Calculated properties

| Crystal | Symmetry | System | Functional | Remark | Result | measured |
|---|---|---|---|---|---|---|
| Cs2RbRuCl6 | Fm-3m, No. 225 | - | r²SCAN+rVV10 | - | NN Ru–Cl separation 2.36 Å; NN Rb–Cl separation 3.02 Å; NN Cs–Cl separation 3.82 Å | - |
| C18H20Li2O12 | P-1, No. 2 | - | r²SCAN+rVV10 | - | rate of change of the band gap with pressure -23.6 meV/GPa; computed band gap volume deformation potential 0.31 eV; computed direct-gap volume deformation potential aV 1.07 eV; K 13.3 GPa | - |
| Mg2CoF6 | R3, No. 146 | - | r²SCAN+U | - | V/N 12.0 Å³ per atom | - |
| RbK2Cu2F7 | I4/mmm, No. 139 | - | DFT-r2SCAN | - | heat of formation -2.46 eV per atom | - |
| LaSe2 (lanthanum diselenide) | P21/c, No. 14 | As substitutional on Se, 4e site (0.5, 0.68, 0.38) | DD-RSH-CAM | - | trap level Et − Ev (-/0) 0.00 eV; trap depth Ec − Et (-/0) 0.58 eV | - |
| Rb2U3O8(IO3)4 | P-1 | - | r²SCAN shifted to the HSE06 gap + spin-orbit coupling | - | long-wavelength refractive index 1.89; electronic part of the relative permittivity (εel) 3.58; real part of the complex refractive index at 589 nm 1.94; long-wavelength birefringence 0.147; birefringence at a wavelength of 589 nm 0.161; Abbe's number 27 | - |
| MgO (magnesia) | Fm-3m, No. 225 | - | HSE06+D3 | - | computed bandgap energy 6.96 eV | band gap = 7.77 eV (rocksalt, 300 K) |
| Al3O3N | R-3m, No. 166 | (10-10)-oriented surface | DFT-r2SCAN | - | γ_surf 2.14 J/m2 | - |
| Ba3V4O13 | C2/c, No. 15 | - | r²SCAN+U | - | crystal density 4.05 g/cm³; formation energy ΔEcp relative to the most competing phases 2 meV atom⁻¹ | - |
| Ca10(AsO4)6S | P-3, No. 147 | - | r²SCAN shifted to the HSE06 gap | - | direct absorption onset at α = 1 μm⁻¹ 4.89 eV; computed optical absorption onset relative to Eg 0.45 eV; direct absorption onset at α = 10 μm⁻¹ 6.13 eV; direct optical absorption coefficient α at λ = 589 nm 0.00 per μm; ideal solar cell efficiency for a 0.5 μm thick absorber with direct absorption only 0.0 % | - |
| BaCuSn2Se4 | Cmcm, No. 63 | - | r²SCAN+rVV10 | - | Vzz at the Ba nucleus 3.88 ×10²¹ V/m²; EFG asymmetry parameter η at the Ba site 0.44; unsigned quadrupole coupling constant (QCC) of Ba 22.2 MHz; highest-frequency Ba NQR line 11.4 MHz; Vzz at the Cu nucleus -2.37 ×10²¹ V/m²; EFG asymmetry parameter η at the Cu site 0.18 | - |
| scheelite-type rubidium periodate | - | - | DFT-r2SCAN | - | unsigned quadrupole coupling constant (QCC) of I 8.16 MHz; highest-frequency I NQR line 2.45 MHz; Vzz at the O nucleus 18.6 ×10²¹ V/m²; EFG asymmetry parameter η at the O site 0.03; unsigned quadrupole coupling constant (QCC) of O 11.5 MHz; highest-frequency O NQR line 3.45 MHz | - |
| Sr3EuCl8 | I4/mmm, No. 139 | - | r²SCAN+rVV10 shifted to the HSE06 gap | - | long-wavelength refractive index 1.67; electronic part of the relative permittivity (εel) 2.78; real part of the complex refractive index at 589 nm 1.69; long-wavelength birefringence 0.000; birefringence at a wavelength of 589 nm 0.000; Abbe's number 49 | - |
| Ag3FePd3O8 | C2/m, No. 12 | - | DFT-HSE06 | - | computed bandgap energy 0.00 eV | - |
| BaCa(CO3)2 (barium calcium carbonate) | P21/m, No. 11 | Ba vacancy, in the growth limit that most favours this defect | r²SCAN with HSE06 band edges | further charges may be stable | E_f(q = -1, EF = E_VBM) 3.88 eV; E_f(q = -2, EF = E_VBM) 6.02 eV | - |
| ordered In0.2Ga0.8N | I-4, No. 82 | temperature: 300 | Boltzmann equation in PET-MAD, on a structure that the potential relaxed and DFT didn't | - | orientationally averaged κph at T = 300 K from the BTE with MLIP force constants 74.58 W/m·K; lattice thermal conductivity along the most conductive direction at 300 K from the Boltzmann transport equation with a machine-learned potential 75.53 W/m·K; lattice contribution to the thermal conductivity at 300 K, minimized over direction (Boltzmann equation, ML interatomic potential) 72.68 W/m·K; ratio of κL along the most conductive direction to that along the least conductive at 300 K (Boltzmann transport, ML interatomic potential) 1.04; average lattice thermal conductivity without isotope scattering at 300 K from the Boltzmann transport equation with a machine-learned interatomic potential 82.30 W/m·K; mean relative phonon linewidth at 300 K (BTE, machine-learning potential) 0.20 % | In0.2Ga0.8N (alloy, P63mc): thermal conductivity = 4.7 W/(m K) (film, doped, 125 nm, along c, 295 K, time-domain thermoreflectance) |